DFT results

Formula & Space group & System & Method & Volume [Å³/atom] & lab value \\
\hline
ScZnGa₆ & Cmmm & - & r2SCAN & 17 & - \\
SiSn & P3m1 & +1.2% biaxial strain in the (10-10) plane & SevenNet-0 (machine-learned potential) & 27 & - \\
L-Mg₂NF & - & - & r2SCAN+rVV10 & 11 & volume = 11.00 Å³/atom (diffraction) \\
Mg₆CrVO₈ & P4/mmm & - & r2SCAN+U & 10 & - \\
ZnBi2Te & R3m & - & rev-vdW-DF2 & 34 & - \\
MoPd8 & I4/mmm & - & r2SCAN & 15 & - \\
LaPt₂Ge₂ & P4/nmm & - & PET-OMat-S (machine-learned potential) & 20 & - \\
ScV₂Ru₃ & P4/mmm & - & r2SCAN & 14 & - \\
EuGa₂(SeO₃)₄ & P2/m & - & r2SCAN & 14 & - \\
Au₂HgGeTe₄ & I-42m & ε_[100] = -0.5%, uniaxial & r2SCAN & 32 & - \\
MgPtPdAl & F-43m & - & HSEsol & 15 & - \\
CaMo₂O₄ & Fd-3m & - & r2SCAN+U & 14 & - \\